DFT results

HSE06 gives Al₄PAsSb₂ (Amm2, No. 38) an enthalpy of formation of -0.4 eV/atom. HSE06 gives LaAg₃Zn₂ (P6/mmm, No. 191) an enthalpy of formation of -0.2 eV/atom. MS-PBEl gives ZrTiCu (P4/nmm) (remark: doubtful: it includes the strain energy of another functional's geometry) an enthalpy of formation of -0.1 eV/atom. r²SCAN gives Ta₆C₅ (C2/m, No. 12) an enthalpy of formation of -0.7 eV/atom. r²SCAN+U predicts that Fe₇O₂F₁₄ (P-1, No. 2) has an enthalpy of formation of -2.4 eV/atom. r²SCAN predicts that Heusler Co₂MnSi (Fm-3m, No. 225) has an enthalpy of formation of -0.5 eV/atom. As measured, it has a formation enthalpy of -169 kJ/mol, or -0.439 eV per atom (at 298 K, by direct synthesis calorimetry). r²SCANh predicts that Lu₂MoO₆ (P321, No. 150) has an enthalpy of formation of -3.1 eV/atom. r²SCAN gives ZrCo₄As₂ (P4₂/mnm, No. 136) an enthalpy of formation of -0.4 eV/atom.